DFT results

We ran DFT-r2SCAN on Zn2HgMg2Se5 (space group No. 119) (1 GPa) and found that its volume is 25.0 Å³/atom.
When IrNi3Ca2Si4 (space group No. 115) is calculated with DFT-r2SCAN, the volume is 15.2 Å³/atom.
When Ni2ZrSi2 (space group No. 139) (under biaxial strain of +2% in the (001) plane) is calculated with CHGNet 0.3.0 (machine-learned potential), the volume is 14.0 Å³/atom. Measurements on unstrained Ni2ZrSi2 (I4/mmm) find a volume of 13.61 Å³/atom (diffraction).
We ran SOGGA on NbTi2RuN4 (space group P3m1) and found that its volume is 9.8 Å³/atom.
We ran r2SCAN+rVV10 on KHgSbSe3 (space group P21/m) and found that its volume is 30.0 Å³/atom.
When Cu6Ge5 (space group No. 15) is calculated with DFT-r2SCAN, the volume is 14.8 Å³/atom.
We ran DFT-HSE06 on Ga2AlCo2 (space group No. 164) and found that its volume is 13.2 Å³/atom.
We ran DFT-r2SCAN on CaMg2Au2Al2 (space group R-3m) and found that its volume is 20.7 Å³/atom.
We ran DFT-r2SCAN on InNi2Ce2 (space group No. 127) and found that its volume is 20.3 Å³/atom.
We ran SevenNet-l3i5 (machine-learned potential) on Th4N2Bi2SO (space group No. 21) and found that its volume is 23.3 Å³/atom.
When Pd5Cu2Ga (space group Pbam) is calculated with DFT-r2SCAN, the volume is 13.9 Å³/atom.
We ran r2SCAN+rVV10 on C18H13F3INO2 (space group P-1) and found that its volume is 10.3 Å³/atom.
We ran DFT-r2SCAN on Tm2NiAs2 (space group P63/mmc) and found that its volume is 19.7 Å³/atom. Measurements on Tm2NiAs2 (P63/mmc) find a volume of 19.85 Å³/atom (diffraction).
When Ti2VO6 (space group Pnnm) is calculated with r2SCAN+U, the volume is 10.8 Å³/atom.
When VMoTe4 (space group No. 187) is calculated with rVV10, the volume is 26.6 Å³/atom.
When AlMgSc2 (space group No. 123) is calculated with DFT-r2SCAN, the volume is 21.3 Å³/atom.
When TiMnF6 (space group No. 148) is calculated with r2SCAN+U, the volume is 14.0 Å³/atom.
We ran DFT-r2SCAN on Cd2LaLiO4 (space group No. 63) and found that its volume is 12.9 Å³/atom.
When AgPd3Ge (space group No. 139) is calculated with DFT-r2SCAN, the volume is 15.9 Å³/atom.
When MgCd3S3Te (space group No. 160) is calculated with PET-OMAD-S (machine-learned potential), the volume is 26.4 Å³/atom.
We ran MACE-MPA-0+D3(BJ) (machine-learned potential) on AcMgGeBr (space group No. 166) (1.5 GPa) and found that its volume is 28.2 Å³/atom.
When cubic PbCsBr3 is calculated with DFT-r2SCAN, the volume is 41.8 Å³/atom. When PbCsBr3 (Pm-3m) is measured, the volume is 40.45 Å³/atom (diffraction).
When Cu22MgCa6 (space group No. 225) is calculated with DFT-r2SCAN, the volume is 15.8 Å³/atom.
We ran DFT-r2SCAN on Ag3Cu2Zr (space group No. 44) and found that its volume is 16.2 Å³/atom.